DFT results

Q: What does DFT-r2SCAN give for YAu2Zn (Fm-3m)?
A: The volume is 19.5 Å³/atom.

Task: estimate the r2SCAN+U result for triclinic MnCrTi$_2$O$_6$ (P1, no. 1).
Answer: volume 10.6 Å³/atom

Task: estimate the DFT-r2SCAN result for tetragonal TmBe$_2$Ge$_2$ (I4/mmm, no. 139).
Answer: volume 15.4 Å³/atom

Q: What does DFT-r2SCAN give for KCdSb (P4/nmm) (+3% biaxial strain in the (001) plane)?
A: The volume is 33.2 Å³/atom.

As measured, unstrained ReB2 (P63/mmc) has a volume of 9.08 Å³/atom (diffraction).
Q: What does DFT-PBE give for hexagonal ReB$_2$ (P6$_3$/mmc, no. 194) (+1% axial strain in the [0001] direction)?
A: The volume is 9.2 Å³/atom.

Q: What does DFT-r2SCAN give for tetragonal LaRuGeH (P4/nmm, no. 129)?
A: The volume is 17.3 Å³/atom.

Q: What does r2SCAN+rVV10 give for orthorhombic CoSeI (Pmmn, no. 59)?
A: The volume is 23.9 Å³/atom.

Task: estimate the DFT-r2SCAN result for orthorhombic Na$_2$AuH$_3$ (Immm, no. 71).
Answer: volume 13.7 Å³/atom

Q: What does DFT-PBE give for diamond-like BC$_5$ (P3m1, no. 156)?
A: The volume is 6.0 Å³/atom.

Experiment gives La2O2S (P-3m1) a volume of 19.70 Å³/atom (diffraction).
Q: What does DFT-PBEsol give for hexagonal La$_2$O$_2$S?
A: The volume is 19.2 Å³/atom.

Task: estimate the DFT-r2SCAN result for tetragonal RbTlGeTe$_4$ (I$\bar{4}$, no. 82).
Answer: volume 40.9 Å³/atom

Task: estimate the DFT-r2SCAN result for tetragonal CuInGe$_2$P$_4$ (I$\bar{4}$, no. 82).
Answer: volume 20.6 Å³/atom

Experimentally, CaGa2Se4 (Fddd) has a volume of 25.00 Å³/atom (diffraction).
Task: estimate the r2SCAN+rVV10 result for tetragonal CaGa$_2$Se$_4$ (I$\bar{4}$, no. 82).
Answer: volume 25.9 Å³/atom

Q: What does r2SCAN+rVV10 give for MgZn2P2 (R3m)?
A: The volume is 19.1 Å³/atom.

Q: What does DFT-r2SCAN give for orthorhombic TiNiAs (Pnma, no. 62)?
A: The volume is 13.6 Å³/atom.

Task: estimate the r2SCAN+rVV10 result for monoclinic CaHgCl$_4$ (P2/c, no. 13).
Answer: volume 26.8 Å³/atom